Computed values

At the HSE06 level, CsCl-type thallous chloride shows a formation energy per atom of -1.03 eV per atom. In experiments on it, the formation enthalpy is -204 kJ/mol (CsCl type). At the HSE06 level, Pt5Ag in #123 shows a formation energy per atom of 0.00 eV per atom. At the r²SCAN level, dysprosium oxyfluoride (DyOF) in #216 shows a formation energy per atom of -4.21 eV per atom. At the r²SCAN level, PrNdF6 in C2 shows a formation energy per atom of -4.45 eV per atom. At the r²SCAN level, Sc6Si2BC in C2/m shows a formation energy per atom of -0.60 eV per atom. At the HSE06 level, SrCaCu2Al6 in Amm2 shows a formation energy per atom of -0.29 eV per atom. According to rVV10, HfPt2Se3Te3 in #8 has a formation energy per atom of -0.56 eV per atom. At the r²SCAN level, Na6MgCl8 in #225 shows a formation energy per atom of -2.12 eV per atom. At the r²SCAN level, Ag2AuNpO6 in C2/m shows a formation energy per atom of -1.28 eV per atom. According to r²SCAN+U, LuWO4 in P2/c has a formation energy per atom of -2.95 eV per atom. According to r²SCAN, a randomly mixed alloy of AgGaS0.5Se1.5 in #122 has a formation energy per atom of -0.56 eV per atom. According to r²SCAN, V5W4Al in P4/mmm has a formation energy per atom of -0.12 eV per atom. According to SCAN, NaBeAs in P4/nmm has a formation energy per atom of -0.49 eV per atom. At the r²SCAN level, Y2ScRhAl3Ge2 in #38 shows a formation energy per atom of -0.94 eV per atom. According to AM05, Ag3Si2 in #166 has a formation energy per atom of 0.16 eV per atom. According to r²SCAN, NaScTi2Se2S4 in #12 has a formation energy per atom of -1.62 eV per atom. According to r²SCAN+rVV10, NaLiBi in #189 has a formation energy per atom of -0.49 eV per atom. According to LDA, ilmenite cadmium titanium oxide (remark: doubtful: it includes the strain energy of another functional's geometry) has a formation energy per atom of -2.56 eV per atom. In the lab, CdTiO3 (R-3) shows a formation enthalpy of -1231 kJ/mol (298 K, Barin's thermochemical tables). At the r²SCAN+rVV10 level, Sr3Br5Cl in #10 shows a formation energy per atom of -2.45 eV per atom. At the r²SCAN level, Mo6Ni16Ge7 in Fm-3m shows a formation energy per atom of -0.18 eV per atom. According to WC, K2MgCdSb2 in #115 has a formation energy per atom of -0.51 eV per atom. At the HSE06 level, SrMgAg2In2 in #164 shows a formation energy per atom of -0.30 eV per atom. According to r²SCAN, Sr2RuGa6 in #164 has a formation energy per atom of -0.40 eV per atom. According to r²SCAN, Pt2AuAl in #123 has a formation energy per atom of -0.66 eV per atom. At the r²SCAN+rVV10 level, MoSTe in P-6m2 shows a formation energy per atom of -0.60 eV per atom. According to MS1, Sb2Se3S in Cm (remark: doubtful: it includes the strain energy of another functional's geometry) has a formation energy per atom of -0.17 eV per atom. At the HSE06 level, Pb2HgSe2Te in #8 (remark: doubtful: it includes the strain energy of another functional's geometry) shows a formation energy per atom of -0.38 eV per atom. At the optB86b-vdW level, Ti2CS MAX phase shows a formation energy per atom of -1.39 eV per atom. At the r²SCAN level, CsK2CuF6 in #14 shows a formation energy per atom of -2.54 eV per atom. At the r²SCAN level, Ti5Ir4Zn in #123 shows a formation energy per atom of -0.75 eV per atom. According to PBE0, K3B6O10Br in R3m has a formation energy per atom of -2.46 eV per atom. At the PBEsol level, NbSn2 in Fddd shows a formation energy per atom of -0.19 eV per atom.